Computed values

rhombohedral Ru₂RhNi₂Pt₅ (R3̄m, no. 166) / r²SCAN / E_f 0.21 eV per atom
tetragonal CoAg₂Cu (P4/mmm, no. 123) / SevenNet-0 (machine-learned potential) / E_f 0.30 eV per atom
tetragonal GeTe₂ (I4/mmm, no. 139) / HSE06 (remark: doubtful: it includes the strain energy of another functional's geometry) / E_f 0.08 eV per atom
CdHgSn2S4 (I-42m) / MACE-MPA-0 (machine-learned potential) / E_f -0.26 eV per atom
monoclinic Rb₂Na₄ZnSn₂ (C2/m, no. 12) / r²SCAN / E_f -0.14 eV per atom
orthorhombic BaTiO₃ / r²SCAN / E_f -3.41 eV per atom [expt.: BaTiO3 (P4mm): formation enthalpy = -1647 kJ/mol, or -3.414 eV/atom (298 K)]
orthorhombic Ti₅In₆ (Immm, no. 71) / r²SCAN / E_f -0.18 eV per atom
tetragonal Sc₃Ga (I4/mmm, no. 139) / TPSS (remark: doubtful: it includes the strain energy of another functional's geometry) / E_f -0.29 eV per atom
NbSeSH (R3m), 1 + 1 superlattice / LDA / E_f -0.99 eV per atom
orthorhombic CaPd₆Au₆ (Immm, no. 71) / r²SCAN / E_f -0.25 eV per atom
cubic ScIrCoIn (F4̄3m, no. 216) / RPA@PBEsol (remark: doubtful: it includes the strain energy of another functional's geometry) / E_f -0.49 eV per atom
A15 Nb₃Te / HSE06 / E_f -0.32 eV per atom
monoclinic NaZr₂Te₄ (P2/m, no. 10) / r²SCAN / E_f -1.12 eV per atom
rutile FeF2 (P42/mnm) / r2SCAN+U / E_f -2.54 eV per atom [expt.: formation enthalpy = -168 kcal/mol (rutile)]
hexagonal Sc₅Ge₃ (P6₃/mcm, no. 193) / PET-OMat (a learned potential that was trained on PBE), at its own relaxed structure and not DFT's / E_f -0.84 eV per atom
triclinic BaCrHfO₆ (P1, no. 1) / r²SCAN / E_f -2.90 eV per atom
hexagonal NaTe (P6₃/mmc, no. 194) / LDA / E_f -0.70 eV per atom [expt.: NaTe (phase not stated): formation enthalpy = -173.3 kJ/mol]
CsInS2 (C2/c) / r2SCAN+SOC / E_f -1.16 eV per atom
cubic Ag₇In (Fm3̄m, no. 225) / r²SCAN / E_f -0.03 eV per atom
K2NiF4-type Sr₂TiO₄ / PBE / E_f -3.05 eV per atom [expt.: formation enthalpy = -2287.4 kJ/mol (298 K)]
tetragonal SrZnW₂O₈ (I4̄, no. 82) / r2SCAN-L / E_f -2.32 eV per atom
rhombohedral La₃MoO₆ (R3̄, no. 148) / r2SCAN+U / E_f -3.32 eV per atom
monoclinic Li₂AlB₅O₁₀ (P2₁/c, no. 14) / r²SCAN / E_f -2.69 eV per atom
trigonal TlCuBrI (P3m1, no. 156) / r²SCAN / E_f -0.59 eV per atom
tetragonal HfTa₇Ge₈As₇Se (P4mm, no. 99) / r²SCAN / E_f -0.46 eV per atom
trigonal RbLiPtF₆ (P3̄1c, no. 163) / AM05 / E_f -2.20 eV per atom
monoclinic Pb₂ScSbO₆ (C2/c, no. 15) / r²SCAN / E_f -2.06 eV per atom
tetragonal Ti₄MnRh₃ (P4/mmm, no. 123) / PBEsol / E_f -0.69 eV per atom
orthorhombic RaAg₂SnSe₄ (I222, no. 23) / r²SCAN / E_f -0.86 eV per atom
L21 Co₂MnGe / PET-OMATPES (a learned potential that was trained on r2SCAN), at its own relaxed structure and not DFT's / E_f -0.34 eV per atom [expt.: formation enthalpy = -0.328 eV per atom (at 298 K, by direct synthesis calorimetry)]
CaTiIrAl (F-43m) / N12 / E_f -0.41 eV per atom
orthorhombic Pd₂Ag₂Sn₃ (Amm2, no. 38) / r²SCAN (remark: doubtful: it includes the strain energy of another functional's geometry) / E_f -0.06 eV per atom